Laboratory data

Researchers measured GdAuCu4 (AuBe5 type, F-43m, 24 atoms per cell, 298 K, annealed at 500 C, value read from a graph, X-ray powder diffraction) and found that its unit-cell volume is 363.7 Å³.
Researchers measured NbInO4 (P2/c, 12 atoms per cell, diffraction) and found that its unit-cell volume is 143.5 Å³.
When BeTl2F4 (Pnma, 28 atoms per cell, 100 K, diffraction) is measured, the unit-cell volume is 463.8 Å³.
When PbSe (cubic, Fm-3m, Z = 4) is measured, the unit-cell volume is 229.4 Å³.
When LaNiO3 (rhombohedral perovskite, R-3c, hexagonal axes, 30 atoms per cell) is measured, the unit-cell volume is 338.7 Å³.
Researchers measured RbTeAu (Pmma, 6 atoms per cell, diffraction) and found that its unit-cell volume is 217.2 Å³.
Researchers measured YAl3 (BaPb3 type, R-3m, hexagonal axes, Z = 9, X-ray powder diffraction) and found that its unit-cell volume is 702.5 Å³.
When TaB2 (P6/mmm, Z = 1, diffraction) is measured, the unit-cell volume is 26.79 Å³.
Researchers measured HfFeCl6 (P-31c, 16 atoms per cell, diffraction) and found that its unit-cell volume is 401.5 Å³.
When CuC2ON8H2 (C2/c, 56 atoms per cell, 153 K, diffraction) is measured, the unit-cell volume is 577.2 Å³.
When UB2Ir3 (P6/mmm, Z = 1, diffraction) is measured, the unit-cell volume is 79.41 Å³.
When USeO (P4/nmm, Z = 2, 100 K, diffraction) is measured, the unit-cell volume is 105.7 Å³.
Researchers measured C6H11AlCl2O (P-1, 42 atoms per cell, 120 K, diffraction) and found that its unit-cell volume is 441.8 Å³.
Researchers measured TlYSe2 (α-NaFeO2 type, R-3m, hexagonal axes, 12 atoms per cell) and found that its unit-cell volume is 355.3 Å³.
Researchers measured SrVO3 (Pm-3m, Z = 1, polycrystal, 80% dense, 295 K, powder X-ray diffraction) and found that its unit-cell volume is 57.06 Å³.
Researchers measured NbOCl3 (tetragonal, P42/mnm, Z = 4) and found that its unit-cell volume is 467.9 Å³.